Experimental results

compound	volume of the conventional unit cell (experimental) [Å³]
ZrNiGe (Pnma, Z = 4, quoted from experiment)	187.3